Computed values

r²SCAN gives Nb1 P2 Ti1 (space group P-3m1) a titanium electric field gradient (Vzz) of -3.83 ×10²¹ V/m², a quadrupole asymmetry parameter for titanium of 0.00, an abs(CQ) for Ti of 22.9 MHz, a maximum titanium nuclear quadrupole resonance (NQR) frequency of 4.91 MHz, a niobium electric field gradient (Vzz) of -8.53 ×10²¹ V/m² and a quadrupole asymmetry parameter for niobium of 0.00. r²SCAN gives a largely disordered NiZr gate on HfSiO4 (remark: a learned potential made the glass; this method failed its lab check) an effective workfunction Φ_eff of 3.994 eV. r²SCAN+rVV10 gives Ge1 In1 Se3 (space group P-31m) (for T = 600 K) a phonon frequency below which 50% of the heat is carried of 34 1/cm and a phonon frequency below which 90% of the heat is carried of 75 1/cm. r²SCAN+U predicts that Fe1 Hf1 Ni1 O5 (space group P-1) has a density of 7.44 g/cm3 and an energy above the convex hull of competing phases of 78 meV/atom. Boltzmann equation in r²SCAN predicts that Mg5 Sb4 Zn1 (space group I212121) has an off-diagonal share of the lattice thermal conductivity at 300 K from r2SCAN Boltzmann transport of 15.38 %, a κph anisotropy ratio (max/min, 300 K, r2SCAN-BTE) of 1.06, a lowest directional κL at 300 K (r2SCAN, phonon BTE) of 1.73 W/(m K), a mean relative phonon linewidth at 300 K (BTE, r2SCAN) of 2.16 % and a BTE-calculated mean phonon thermal conductivity κph at 300 K using the r²SCAN functional of 1.78 W/(m K). r²SCAN predicts that Ag2 Cu1 La3 (space group Cmmm) has a R at λ = 450 nm of 47 %, a R at λ = 550 nm of 51 %, a R at λ = 633 nm of 53 % and a R at λ = 650 nm of 55 %. r²SCAN+rVV10 gives R-3m YOF(0001) on P-31m CaSb2O6(11-20) a W_sep of 1.27 J/m^2, a d_min (film–substrate) of 1.99 Å and a dipole potential step across the interface of -1.08 eV. r²SCAN gives ScNbMo4 (space group F-43m) an unscreened intraband plasma energy of 4.79 eV, a lowest plasmon energy of 10.58 eV, an opaque-surface solar absorptance α_sol of 36 %, a VLT (10 nm film) of 10 % and an average interband ε₂ between 800 and 2500 nm of 41. Experiment gives Ga1 Li1 Te2 (I-42d) a highest zone-centre phonon of 340 cm⁻¹ (Raman and infrared spectra). HSE06 predicts that Ga1 Li1 Te2 (space group R-3m) (remark: without LO-TO splitting) has a highest optical phonon frequency at Γ of 252 1/cm. r²SCAN, at 300 K with vibrations gives MnNiAl2 (space group Pmma) a V(300 K) from r2SCAN with phonon contributions of 12.95 Å3/atom. PET-OMAD-S+D3(BJ) (machine-learned potential) predicts that As1 Bi1 Te3 (space group C2/m) has a volume of 29 Å3/atom. r²SCAN predicts that 121Sb Mössbauer spectroscopy of In3 Sb3 Zr10 (space group P-62m) has a Sb isomer shift δ (vs. InSb) of 2.11 mm/s, a quadrupole coupling eQV_zz at the Sb site of 4.23 mm/s, an antimony electric field gradient (Vzz) of -9.65 ×10²¹ V/m² and a quadrupole asymmetry parameter for antimony of 0.93. r²SCAN predicts that Au1 Ga2 Rh1 Sr1 (space group P4/nmm) has a shortest Rh–Ga distance of 2.47 Å, a shortest Au–Ga distance of 2.64 Å and a shortest Sr–Rh distance of 3.30 Å. r²SCAN+rVV10 predicts that the (11-20) Co2 Hf3 Ni1 Si3 surface (space group P3m1) (7.9 Å thin film) has an E_vac − EF of 4.0 eV. Experiment gives NdPO4 (P21/c) a refractive index of 1.793 (monazite, at 589 nm, least principal value, natural mineral). r²SCAN shifted to the HSE06 gap predicts that monazite-(Nd) (NdPO4) has a refractive index nb at 589 nm of 1.78, an index of refraction at 589 nm almost perpendicular to the ab-plane of 1.79 and a n(589 nm) at 4° from the a axis of 1.83. r²SCAN+rVV10 gives Ba2Ca2Sb2S (space group I4/mmm) (remark: has imaginary modes; without LO-TO splitting) a highest optical phonon frequency at Γ of 394 1/cm.